Potassium
First ionisation energy: 4.34 eV

Calcium
First ionisation energy: 6.11 eV